DFT results

[r²SCAN] Mg-Ti-Zn compound MgTi₃Zn₄ (Pmmm), (0 1 1)-oriented surface, terminated by half a plane of MgZn over TiZn: work function φ = 3.9 eV
[r²SCAN+SOC] La-Au-Pb compound La₄Au₃Pb (Pmm2): E_form = -0.9 eV per atom
[HSE] SbOF3 (P-1): computed band-gap energy = 4.9 eV
[r²SCAN with HSE06's shift] amorphous B66Zr16Al13Si5 oxynitride with 38% N (remark: a learned potential made the glass): computed Tauc optical gap = 4.069 eV, refractive index n at λ = 633 nm = 1.833
[r²SCAN] calcium tantalum oxynitride (I4/mcm): bulk modulus = 201 GPa
[r²SCAN] amorphous Si₀.₅₈Al₀.₂₃Mg₀.₁₉O₁.₆₉₅ (remark: a learned potential made the glass): ΔE_form = -2.956 eV per atom
[r²SCAN+rVV10 with HSE06 band edges] scandium indium sulfide ScInS₃ (Cmc2₁), N-on-S substitution, 4a site at (0, 0.39, 0.68) (remark: further charges may be stable): zero-phonon line for electron capture in charge state 0 = 2.37 eV, E_rel (e⁻ capture at q = 0) = 0.57 eV, mean phonon energy ħω for electron capture at q = 0 = 38 meV, Huang–Rhys factor (lower bound) for electron capture in the 0 charge state = 15.1, classical NMP barrier (e⁻ capture, initial charge state 0) = 1.43 eV, vertical emission energy for radiative electron capture by the 0 state = 1.80 eV
[GGA-PBEsol] rubidium gold iodide Rb₅AuI₄ (I4/mmm), +1.5% biaxial strain in (001), no Poisson relaxation: lowest optical phonon frequency at Γ (imaginary shown as negative) = 13.26 cm^-1, direction-averaged optical dielectric constant = 2.967, n_avg (long-wavelength limit, mean over directions) = 1.722, birefringence Δn (ne − no) = 0.001
[r²SCAN] TbCmV₂O₈ (I-4m2): me* (∥ ab) = 1.2 m0, electron m* (∥ c) = 0.94 m0
[r²SCAN] I₆O₁₈Rb₂Ti (R-3): cell volume per atom = 16 Å³/atom; vs experiment: volume = 15.81 Å³/atom (296 K, diffraction)
[r²SCAN+rVV10] cesium magnesium indium chloride CsMg₂In₂Cl₇ (R32): distance to the convex hull = 120 meV atom⁻¹, cohesive energy = 3.33 eV per atom, volumetric mass density = 2.56 g/cm³
[r²SCAN] Zr-V-Fe compound ZrVFe₄ (F-43m): relative change in magnetic moment per unit volumetric strain, (dM/M)/(dV/V) = 1.06, modulus of hydrostatic compression = 139 GPa
[r²SCAN+rVV10] Cl₆InNa₂Sb (R3), Sb-121 Mossbauer data: δ(Sb) relative to InSb = -10.08 mm/s, Sb quadrupole coupling constant = 1.71 mm/s, antimony electric field gradient (Vzz) = -3.89 ×10²¹ V/m², electric field gradient asymmetry η at the antimony nucleus = 0.00
[r²SCAN] sodium palladium neptunium sulfide NaPdNp₂S₄ (Cmcm): magnetization = 0.45 T, spin polarization at the Fermi level = 81 %
[r²SCAN with spin–orbit coupling] Ca-Cd-Sn compound CaCdSn (P-62m) (remark: The undoped crystal's own electrons and holes change the coefficient by 10 μV/K or more up to 10²⁰ per cm³ at 300 K, up to 10²⁰ at 600 K and up to 10²⁰ at 900 K, and the second set's often at heavier doping and lower temperature too. Those values, of which some even have their sign reversed, hang on the overlap, and on giving electrons and holes the same relaxation time. r2SCAN can close a real gap. HSE06 gives these bands no gap): 300 K intrinsic carrier concentration = 1.7e+20 cm^-3, 600 K intrinsic carrier concentration = 2e+20 cm^-3, 900 K intrinsic carrier concentration = 2.5e+20 cm^-3
[r²SCAN+rVV10 with HSE06 band edges] antiperovskite Sr3SnO (Pm-3m), interstitial H, in the growth that favours it most (remark: further charges may be stable): formation energy at the VBM for charge state +1 = 1.17 eV, formation energy at the VBM for charge state 0 = 1.31 eV, formation energy at the VBM for charge state -1 = 1.35 eV